First-principles data

PBEsol+DMFT run on CrFe₂AuN (P4/mmm) finished: Sommerfeld coefficient γ = 96.55 mJ/(mol K²)
PBEsol+DMFT run on Ta₄Mo (R3̄m) finished: Sommerfeld coefficient γ = 14.425 mJ/(mol K²)
PBEsol+DMFT run on HfCoGa2 (Cmcm) finished: Sommerfeld coefficient γ = 4.592 mJ/(mol K²)
PBEsol+DMFT run on fct CoPt finished: Sommerfeld coefficient γ = 36.00 mJ/(mol K²)
PBEsol+DMFT run on SnNb₃Se₆Te₂ (P3m1), at 4.5 GPa finished: Sommerfeld coefficient γ = 22.96 mJ/(mol K²)
PBEsol+DMFT run on Sc₂Co₃Ga (P6₃/mmc) finished: Sommerfeld coefficient γ = 19.596 mJ/(mol K²)
PBEsol+DMFT run on Hf₄Fe₃Co (Pmmm) finished: Sommerfeld coefficient γ = 22.984 mJ/(mol K²)
PBEsol+DMFT run on Zr₂VN₃ (Amm2) finished: Sommerfeld coefficient γ = 10.782 mJ/(mol K²)
PBEsol+DMFT run on NbCoNi₂Al₄ (P4/mmm) finished: Sommerfeld coefficient γ = 21.792 mJ/(mol K²)
PBEsol+DMFT run on FeS (iron(II) sulfide) (P4/nmm), +1% uniaxial strain along [100] finished: Sommerfeld coefficient γ = 3.188 mJ/(mol K²) [experimental value: FeS (P4/nmm): Sommerfeld coefficient 5.1 mJ/(mol K²) (at a low temperature, from the heat capacity, on a single crystal)]
PBEsol+DMFT run on Sr₂CuNi₃P₄ (P4̄m2) finished: Sommerfeld coefficient γ = 15.24 mJ/(mol K²)
PBEsol+DMFT run on Y2Cr2C3 (C2/m), -1% biaxial strain in the (001) plane finished: Sommerfeld coefficient γ = 12.677 mJ/(mol K²)